Calculated properties

Q: What does r2SCAN give for V5CN4 [P-6m2]?
A: The computed E_gap is 0.00 eV.

Task: estimate the HSE06 result for Si2P3H5 [R3].
Answer: computed E_gap 4.26 eV

Q: What does PBE+D3(BJ) give for orthorhombic BeBr2 [Ibam]?
A: The computed E_gap is 5.34 eV.

Task: estimate the HSE06 result for monoclinic NaAlTi3O8 [Cm].
Answer: computed E_gap 4.27 eV

Q: What does HSE06 give for cubic CsSrH3 [Pm-3m]?
A: The computed E_gap is 3.83 eV.

Q: What does HSE06 give for monoclinic Li2UO4 [C2/m]?
A: The computed E_gap is 3.95 eV.

Task: estimate the WC result for CsCl-type CsBr [Pm-3m].
Answer: computed E_gap 4.11 eV
Experimentally, it has a band gap of 7.3 eV.

Task: estimate the HSE06@PBE result for orthorhombic Ga2Al2Sb3As [Fmm2].
Answer: computed E_gap 0.79 eV